compound, symmetry, case, experiment, method, V/N [A^3/atom]
TiZr6Bi, R-3, -, -, MACE-MPA-0 (machine-learned potential), 22.4
monoclinic GaAl2Fe6B6, C2/m, -, -, PBEsol, 8.9
Cs2AgBiCl6 double perovskite, Fm-3m, -, "volume 31.43 Å³/atom (293 K, diffraction)", PET-OMAD-S (machine-learned potential), 30.4
tetragonal Ga2InSr5, I4/mcm, -, -, r²SCAN, 36.8
rhombohedral AlNb4C2, R-3m, -, -, HSE06, 14.3
orthorhombic UMnTe3, Cmcm, -, -, r²SCAN+rVV10, 28.2
tetragonal ordered Pd4Se0.5S0.5, P-4, "ε_[100] = +1.6%, uniaxial", -, r²SCAN, 15.5
Li2SrHfF8, I-4, no spin, -, r²SCAN+U, 12.1
Sc2SeS2, Immm, -, -, r²SCAN, 22.8
Sc3AgC, I4/mcm, -, -, r²SCAN, 18.2
Sc3Fe2Cu, P4/mmm, -, -, r²SCAN, 15.7
L12 Pd3Ti, Pm-3m, "ε_[111] = -1.2%, uniaxial", unstrained Pd3Ti (Pm-3m): volume 13.94 Å³/atom (diffraction), EAM (force field), 15.7
tetragonal Sn3Ga5Ba2, P-4m2, -, -, r²SCAN, 26.5
Ti5Te4, I4/m, -, volume 21.65 Å³/atom (diffraction), r²SCAN, 23.2
tetragonal Tl4Pt3IrSr2, P-4m2, -, -, r²SCAN+SOC, 23.8
KScTe4, P4/nbm, -, -, r²SCAN, 32.5
WC-type molybdenum mononitride, P-6m2, -, MoN (P63mc): volume 10.01 Å³/atom (diffraction), LDA, 9.7
orthorhombic Ru3Y2Si5, Ibam, -, -, r²SCAN, 16.2
rhombohedral BiSrO3, R3, -, BiSrO3 (P21/c): volume 15.38 Å³/atom (diffraction), r²SCAN, 16.4
monoclinic InHg2CuTe4, Cm, biaxially strained by +3.6% in the (010) plane, -, vdW-DF, 38.0
Sc4ZrAg, P4/mmm, -, -, r²SCAN, 23.1
V2CoSi2, Immm, -, -, PET-OMat-S (machine-learned potential), 12.6
tetragonal Hf2N2O, I4/mmm, -, -, LDA, 16.7
orthorhombic PdBaSe, Cmcm, -, -, PBEsol, 24.6